{"formula": "ceria (CeO2)", "sg": "Fm-3m", "case": "+2% biaxial strain in the (001) plane", "xc": "r²SCAN", "minimum optical phonon frequency ω_min at the Γ point (imaginary modes negative) [cm-1]": 246.0}
{"formula": "Hg2TlSbTe4", "sg": "R-3m", "xc": "r2SCAN+rVV10", "cell volume per atom [Å³/atom]": 34}
{"formula": "SrCsI3", "sg": "Cmcm", "xc": "HSE", "calculated direct gap Eg^dir [eV]": 4.90}
{"formula": "InPb3S3Br", "sg": "R3m", "xc": "r2SCAN+rVV10", "calculated density [g/cm^3]": 6.69, "E_hull (compound itself excluded from the hull) [meV/atom]": 50, "energy of cohesion [eV per atom]": 3.49}
{"formula": "schafarzikite-type MnSb2O4", "xc": "r²SCAN", "energy separation to the next band at the valence band maximum [eV]": 0.00, "minimum energy separation to the next conduction band for states near the CBM [eV]": 0.00, "minimum energy spacing between the highest and second-highest valence bands near the band edge [eV]": 0.00, "energy separation between the CBM and the opposite-spin conduction band edge [eV]": 0.00, "depth of the highest opposite-spin valence state below the valence band maximum [eV]": 0.00}
{"formula": "FeCoSeS3", "sg": "Pm", "case": "spin-restricted", "xc": "r²SCAN", "cell volume per atom [Å³/atom]": 15}
{"formula": "BiLuO2Te", "sg": "Cmcm", "xc": "r2SCAN+D4", "cell volume per atom [Å³/atom]": 19}
{"formula": "PtMg2Y", "sg": "Fm-3m", "xc": "r²SCAN", "calculated density [g/cm^3]": 7.14, "E_hull (compound itself excluded from the hull) [meV/atom]": 278, "energy of cohesion [eV per atom]": 3.79, "DOS at the Fermi level [per eV per atom]": 0.51}
{"formula": "MoB", "sg": "P-6m2", "xc": "MACE-MPA-0 (machine-learned potential)", "cell volume per atom [Å³/atom]": 11, "lab value": "MoB (I41/amd): volume 10.23 Å³/atom (diffraction)"}
{"formula": "InOF", "sg": "R-3m", "xc": "r2SCAN+rVV10", "calculated density [g/cm^3]": 7.09, "energy of cohesion [eV per atom]": 4.42, "lab value": "InOF (Fddd): density 6.6 g/cm³"}
{"formula": "Al2InAsSb2", "sg": "I-4m2", "xc": "PET-OMAD-S+D3(BJ) (machine-learned potential)", "VRH shear modulus G [GPa]": 23.19, "Hill-averaged Young's modulus [GPa]": 61.24, "elastic stiffness coefficient c11 [GPa]": 94.29, "elastic stiffness coefficient c12 [GPa]": 29.84, "elastic stiffness coefficient c13 [GPa]": 46.97, "elastic stiffness coefficient c33 [GPa]": 76.03}
{"formula": "NiMnCl6", "sg": "R-3", "xc": "r²SCAN", "magnetization M [μB per atom]": 0.6}
{"formula": "tetragonal spinel NbZnLiO4", "xc": "r²SCAN", "calculated Eg [eV]": 3.4}
{"formula": "Mo2O11P2(001) surface", "sg": "P2_1/m", "xc": "r2SCAN+rVV10", "surface IE (semilocal DFT) [eV]": 8.88, "surface χ (semilocal DFT) [eV]": 6.37}
{"formula": "SrGe4", "sg": "I4/mmm", "xc": "MACE-MPA-0 (machine-learned potential)", "bulk elastic modulus [GPa]": 50}
{"formula": "Mo2TaN", "sg": "P4/nmm", "xc": "r²SCAN", "formation energy [eV per atom]": -0.7}
{"formula": "RuTiCN", "sg": "P3m1", "case": "cell parameters taken from TiNbCN", "xc": "GGA-PBEsol", "electronic density of states near the Fermi level (within about 0.2 eV) [states/eV per atom]": 0.474, "avg. Fermi velocity vF [10⁵ m/s]": 3.278, "free-carrier plasma energy averaged over all directions [eV]": 3.796, "basal-plane Drude plasma energy ħω_p [eV]": 4.540, "intraband plasma frequency ωp (E ∥ c) [eV]": 1.415, "orientationally averaged ρλ figure of merit [10⁻¹⁶ Ω m²]": 14.02}
{"formula": "Co3LuB2", "sg": "P6/mmm", "case": "spin-restricted", "xc": "r²SCAN", "formation energy [eV per atom]": -0.4}
{"formula": "In2SrP2", "sg": "P6_3/mmc", "xc": "HSEsol", "magnetization M [μB per atom]": 0.0}
{"formula": "VTaF7", "sg": "Cmcm", "xc": "r2SCAN+U", "formation energy [eV per atom]": -3.3}
{"formula": "Nb6InTe8", "sg": "P-3", "xc": "r2SCAN+rVV10", "cell volume per atom [Å³/atom]": 24}
{"formula": "ZnNiMn2O6", "sg": "R3", "xc": "GGA-PBE", "calculated density [g/cm^3]": 5.62, "E_hull (compound itself excluded from the hull) [meV/atom]": 16, "energy of cohesion [eV per atom]": 4.70}
{"formula": "alpha-Pb3SO6", "case": "2D sheet, 1L", "xc": "rev-vdW-DF2", "cleavage energy Ecl [J m-2]": 0.6}
{"formula": "IrLa2I", "sg": "R-3m", "xc": "GGA-PBEsol", "resistivity ρ at 300 K [uOhm cm]": 39}
{"formula": "BaCs2O2", "sg": "Pbcn", "xc": "r2SCAN+rVV10 with independent particles and HSE06's gap, at 589 nm", "optical birefringence at λ = 589 nm (provided ħω is below the direct bandgap)": 0.017, "refractive index n at 589 nm (below the direct band gap)": 1.97}
{"formula": "Au3Ho", "sg": "Pmma", "xc": "GGA-PBE", "calculated density [g/cm^3]": 15.68, "E_hull (compound itself excluded from the hull) [meV/atom]": 25, "DOS at the Fermi level [per eV per atom]": 0.38}
{"formula": "Pd4AgInSi", "sg": "P4/mmm", "xc": "GGA-PBEsol", "calculated density [g/cm^3]": 10.25, "DOS at the Fermi level [per eV per atom]": 0.19}
{"formula": "VBaF6", "sg": "P-1", "xc": "r2SCAN+U", "cell volume per atom [Å³/atom]": 14}
{"formula": "Ac2As2O7", "sg": "Pm", "xc": "r²SCAN", "calculated direct gap Eg^dir [eV]": 4.01}
{"formula": "wurtzite CdTe", "sg": "P6_3mc", "xc": "SevenNet-l3i5+D3(BJ) (machine-learned potential)", "cell volume per atom [Å³/atom]": 35, "lab value": "CdTe (F-43m): volume 34.01 Å³/atom (diffraction)"}
{"formula": "TiHfCN", "sg": "P4/mmm", "xc": "GGA-PBEsol", "ΘD (elastic) [K]": 676.2}
{"formula": "Co3Pt", "sg": "I4/mmm", "xc": "r²SCAN", "magnetization M [μB per atom]": 1.6}